First-principles data

band alignment in G0W0 (on r2SCAN's bands) predicts that the Tl2SrXeS2 (0001) surface (No. 166) has a G0W0 ionization potential of the most stable surface of 5.57 eV and a surface EA (G0W0) of 2.05 eV.

PBE predicts that O-site N (next to 1 Ge and 2 Hf) in HfGeO4 (No. 65) (25% N) has a lattice parameter a of 6.622 Å, a unit-cell parameter b of 6.689 Å, a length of lattice vector c of 3.134 Å, a mean distance between the dopant and its 3 nearest neighbours of 2.074 Å and a relative variation of the volume per atom of 3.181 %.

r2SCANh gives Cu2SiS3 (No. 36) a calculated bandgap energy of 2.3 eV. In experiments on Cu2SiS3 (Cc), the band gap is 2.56 eV (powder).

r2SCAN+rVV10 predicts that CsAu2P (No. 166) has a crystal density of 6.90 g/cm³ and an E_coh of 3.43 eV/atom.